Calculated properties

Task: estimate the r²SCAN result for tetragonal Zr$_2$CoH$_5$ in P4/ncc, no. 130.
Answer: volume 8.4 Å³/atom
When Zr2CoH5 (P4/ncc) is measured, the volume is 8.40 Å³/atom (diffraction).

Task: estimate the GGA-PBE result for orthorhombic Pr$_4$Be$_3$Si$_3$B$_6$ in Amm2, no. 38.
Answer: volume 15.4 Å³/atom

Q: What does r²SCAN give for BaSrMg4N4 in P-3m1?
A: The volume is 15.0 Å³/atom.

Q: What does r²SCAN+rVV10 give for hexagonal Cs$_2$PdSn$_6$ in P$\bar{6}$2m, no. 189?
A: The volume is 36.1 Å³/atom.